First-principles data

Formula	Symmetry	Case	Theory	Remark	Result	experiment
Na₃LiNiSeO₆	No. 5	-	r2SCAN+U	-	me* at 3° from [101] 0.53 m_e; me* along b 0.59 m_e; me* at 6° from [101̄] 0.60 m_e	-
LiScPd2	P4/mmm	-	r²SCAN	-	worst-axis ρ0λ 16.4 ×10⁻¹⁶ Ω m²	-
Ag3InGa2Se6	I-4	(105) surface, ending in AgSe over Ag, from the bulk band edges	HSE	-	conduction band minimum below the vacuum level 4.65 eV	-
Tl₂PbVCl₆	No. 2	-	r2SCAN+U+rVV10	-	me* at 6° from [111] 0.86 m_e; effective electron mass at 19° to the b* axis 0.96 m_e; me* at 8° from [101̄] 2.3 m_e	-
CsTmZnTe₃	No. 63	Mg_Tm	r2SCAN+rVV10 with HSE06 band edges	further charges may be stable	zero-phonon line for electron capture in charge state 0 1.83 eV; lattice relaxation energy for electron capture by the 0 charge state 0.76 eV; mean phonon energy ħω for electron capture at q = 0 14 meV; lower bound on the Huang–Rhys factor S for electron capture in charge state 0 54.4; classical NMP barrier (e⁻ capture, initial charge state 0) 0.38 eV; PL peak position for radiative electron capture by the 0 charge state 1.07 eV	-
HfS₂ (hafnium disulfide)	No. 11	-	r²SCAN	-	C44 39.9 GPa; C55 39.1 GPa; C66 55.9 GPa; C15 -8.4 GPa; C25 2.4 GPa; C35 -16.5 GPa	-
swedenborgite NaBe₄SbO₇	-	electrons as charge carriers	r2SCAN+SOC	-	maximum S²σ/τ at 300 K 6.8 ×10¹⁰ W/(m K² s); maximum S²σ/τ at 600 K 20 ×10¹⁰ W/(m K² s); maximum S²σ/τ at 900 K 32 ×10¹⁰ W/(m K² s)	-
amorphous Zr0.9Hf0.1O2 on GaN	-	-	r2SCAN with hybrid band edges	a learned potential made the glass	valence-band offset (GaN minus Zr₀.₉Hf₀.₁O₂) 1.056 eV	-
PtCuAl₆	No. 123	under an applied pressure of 3 GPa	r²SCAN	-	V/N 14.6 Å^3/atom	-
AgBiCu₂F₈	No. 97	-	r2SCAN and HSE06	-	ε(0) 10.3	-
lacunar spinel Nb₄GaS₈	-	-	PBEsol+DMFT	-	calculated energy gap 0.00 eV	band gap 0.13 eV (cubic lacunar spinel, single crystal, 300 K, infrared reflectivity)
ZrGeSSe₃	No. 36	Ta_Zr, 1 of 6 replaced	r2SCAN+D3(BJ)	-	substitutional energy 2.49 eV	-
ε-InSe	P-6m2	electrons	r2SCAN+SOC	-	Seebeck coefficient (1e+18 cm⁻³ doping, 900 K) -369 μV K⁻¹; Seebeck coefficient (1e+19 cm⁻³ doping, 900 K) -192 μV K⁻¹; Seebeck coefficient (1e+20 cm⁻³ doping, 900 K) -82 μV K⁻¹	-
α-arsenic	-	-	r2SCAN+SOC	The undoped crystal's own electrons and holes change the coefficient by 10 μV/K or more up to 10²⁰ per cm³ at 300 K, up to 10²¹ at 600 K and up to 10²¹ at 900 K, and the second set's often at heavier doping and lower temperature too. Those values hang on the overlap, and on giving electrons and holes the same relaxation time. r2SCAN can close a real gap. HSE06 gives these bands no gap	undoped electrical conductivity over relaxation time at 300 K 130 ×10¹⁸ per Ω m s; undoped electrical conductivity over relaxation time at 600 K 130 ×10¹⁸ per Ω m s; undoped electrical conductivity over relaxation time at 900 K 130 ×10¹⁸ per Ω m s	-
CrMn₂ZnN	No. 123	-	r²SCAN	-	lightness in the CIE L*a*b* color space 75; a* value 0.00; CIE 1976 b* coordinate 4; CIELAB chroma 4	-
TaMo3	Immm	-	MACE-MPA-0 (machine-learned potential)	-	V/N 16.3 Å^3/atom	-